Table 5. Ionization energy of some elements
Element	IE (kJ/mol)
praseodymium	528
thorium	609